Calculations on Ga3Pt (space group No. 223) with GGA-PBEsol yield a cell volume per atom of 15.5 Å3/atom.
With r²SCAN+rVV10, we obtain for Li2Hg3PbBi4 (space group No. 47) a cell volume per atom of 26.2 Å3/atom.
Calculations on cristobalite-type BAsO4 (space group No. 82) (at 5 GPa) with PET-OMat-S (machine-learned potential) yield a cell volume per atom of 11.1 Å3/atom. When BAsO4 (I-4) at ambient pressure is measured, the volume is 11.26 Å³/atom (diffraction).
With r²SCAN, we obtain for PbBiO2F (space group No. 11) a cell volume per atom of 17.9 Å3/atom.